First-principles data

[DFT (PBEsol)] SrLaScO4 (space group I4mm), on the lattice of SrLaAlO4: wavenumber of the lowest-lying optical phonon at the Brillouin zone centre (negative if imaginary) = 111.8 cm-1, mean clamped-ion dielectric constant = 4.815, n_avg (long-wavelength limit, mean over directions) = 2.194, n_e − n_o = 0.005
[r2SCAN+U] Ba₂MgMoO₆ (space group Fm3̄m): E_form = -2.9 eV atom⁻¹
[DFT (PBEsol)] NiAs-type NiBi (space group P6₃/mmc): bulk modulus B = 106 GPa
[r2SCAN meta-GGA] β-brass (CuZn) (space group Pm-3m), +1% biaxial strain in the (111) plane: ρλ figure of merit for basal-plane transport = 7.149 10⁻¹⁶ Ω m², bulk resistivity × MFP, c direction = 7.093 10⁻¹⁶ Ω m², strain energy = 2.062 meV/atom, half-trace of the in-plane stress tensor (compression negative) = 2.683 GPa
[r2SCAN+U] K₂CoI₃Br (space group P2₁) (remark: the magnetic order is undecided): magnetic moment = 0.4 μ_B/atom
[DFT (PBEsol)] InAlP₂ (space group P4̄m2), keeping the GaAlP₂ lattice: average electron effective mass = 0.31 m0
[DFT (PBEsol)] IrO₂ (space group P4₂/mnm), +1.6% equibiaxial strain in (001): near-Fermi-level density of states (DOS, window half-width ≈ 0.2 eV) = 0.491 states/eV per atom, unscreened plasma energy averaged over polarisation directions = 3.849 eV, free-carrier plasma energy in the ab plane = 4.171 eV, unscreened plasma frequency along c = 3.107 eV, product of resistivity and electron mean free path, averaged over directions = 12.11 10⁻¹⁶ Ω m², ρλ figure of merit for basal-plane transport = 10.75 10⁻¹⁶ Ω m²
[DFT (PBEsol)] LiN₃ (space group R3̄m) (remark: without LO-TO splitting): maximum zone-center phonon frequency (no LO-TO splitting) = 2277 cm-1; vs experiment: LiN3 (C2/m): highest zone-centre phonon = 2092 cm⁻¹ (infrared-active asymmetric azide stretch)
[r2SCAN meta-GGA] CaNiBi (space group Pnma): magnetic moment = 0.0 μ_B/atom
[optB88-vdW] Au₃Ag₂In₂Sn₃ (space group Pm): theoretical band gap = 0.0 eV
[r2SCAN meta-GGA] K2OsNbO6 (space group Fm-3m): ρ_calc = 6.20 g cm⁻³, E_hull (compound itself excluded from the hull) = -2 meV/atom, E_coh per atom = 5.46 eV atom⁻¹
[DFT (PBEsol)] antifluorite Be₂C, +3% equibiaxial strain in (001): wavenumber of the lowest-lying optical phonon at the Brillouin zone centre (negative if imaginary) = 576.6 cm-1, directionally averaged lattice thermal conductivity κ_L at 300 K = 76.40 W/mK, lattice contribution to the thermal conductivity normal to the c axis at 300 K = 78.62 W/mK, κ_L along the c axis at 300 K = 71.95 W/mK, isotopically pure lattice thermal conductivity κ_pure at 300 K, averaged over x, y and z = 77.03 W/mK; vs experiment: unstrained Be2C (CaF2 type, Fm-3m): thermal conductivity = 21 W/(m K); unstrained Be2C (cubic, Fm-3m): thermal conductivity = 21 W/(m K) (293 K)
[r2SCAN+rVV10, from the Fermi surface] CsPd₃Bi₃ (space group P6₃/m): mean free-carrier plasma frequency ω_pl = 3.09 eV
[r2SCAN+U+rVV10] VBr2Cl (space group C2/m): ρ_calc = 3.87 g cm⁻³, E_hull (compound itself excluded from the hull) = 4 meV/atom
[GFN1-xTB (tight binding)] Sn₃Si₅ (space group P4̄3m): volume per atom = 26 Å³/atom
[DFT (PBEsol)] Hf2TiC3 (space group Immm): bulk modulus B = 255 GPa
[DFT-LDA] InGa₄Sb₅ (space group Cm): theoretical energy of the lowest unoccupied state relative to the highest occupied state = 0.016 eV
[r2SCAN meta-GGA] CaPb₄Er₄S₁₁ (space group C2/m), temperature: 300: r2SCAN-BTE phonon thermal conductivity at 300 K, maximised over all directions = 1.87 W/mK, directionally averaged lattice thermal conductivity κ_l at 300 K for a monoisotopic composition (Peierls–Boltzmann equation, r2SCAN) = 1.15 W/mK, Γ_4ph/Γ_total of heat-carrying phonons at 300 K (r2SCAN, BTE) = 15 %, r2SCAN BTE mean free path Λ_50 at 50% thermal conductivity accumulation at 300 K = 9.9 nm
[r2SCAN+U] Li₂Mn₃O₂F₄ (space group P4̄m2): ρ_calc = 3.69 g cm⁻³, E_hull (compound itself excluded from the hull) = 105 meV/atom
[r2SCAN meta-GGA] SrCO₃ (space group Ama2): static k value = 8; vs experiment: SrCO3 (strontianite, Pnma): static permittivity = 8.85 (at 167 kHz)
[TPSS] LaRh₂B₂C (space group I4/mmm), keeping the LaNi₂B₂C lattice: near-Fermi-level density of states (DOS, window half-width ≈ 0.2 eV) = 0.328 states/eV per atom
[HSE06 hybrid DFT] SnTi₂S₆ (space group P3̄m1): theoretical direct band gap = 1.192 eV
[a calculation of effective masses (r2SCAN on HSE06's structure, without spin-orbit coupling)] In₂Ge₂O₇ (space group Fd3̄m): splitting between the spin-up and spin-down valence band maxima = 0.00 eV
[r2SCAN meta-GGA] ZrNi5 (space group P6/mmm): ρ_calc = 8.52 g cm⁻³, E_coh per atom = 5.10 eV atom⁻¹, density of states at the Fermi level = 0.801 per eV per atom
[r2SCAN meta-GGA] Sr₃Pt₁₈Au₄ (space group R3̄m): magnetic moment = 0.0 μ_B/atom
[VASP (PBEsol)] zinc-doped InAs with a dopant concentration of 10^18.85 cm⁻³, grown at 900 °C and anion share 0.54: log10 hole carrier concentration (cm-3) = 18.88, acceptor level measured from the valence-band edge = 0.0153 eV, supersaturation Δμ = -0.853 eV
[r2SCAN, from the optical spectrum] MgIr7 (space group Fm-3m): plasma frequency of the conduction electrons = 7.49 eV
[r2SCAN meta-GGA] BaCd₂ (space group Imma): magnetic moment = 0.0 μ_B/atom
[HSE06 hybrid DFT] InAsF6 (space group R-3m): magnetic moment = 0.0 μ_B/atom
[DFT (PBE)] AgSn₂ (space group Fm3̄m), Snᵢ⁰, 24-atom host supercell: largest host-atom relaxation distance = 3.378 Å
[r2SCAN+rVV10] CsBeCl₃ (space group P3₁): E_form = -2.0 eV atom⁻¹
[r2SCAN fit to orders, mean field] ZrCuSiAs-type LaMnAsO, transition: Néel: mean-field T_N from exchange constants fitted to magnetic orderings = 1416 K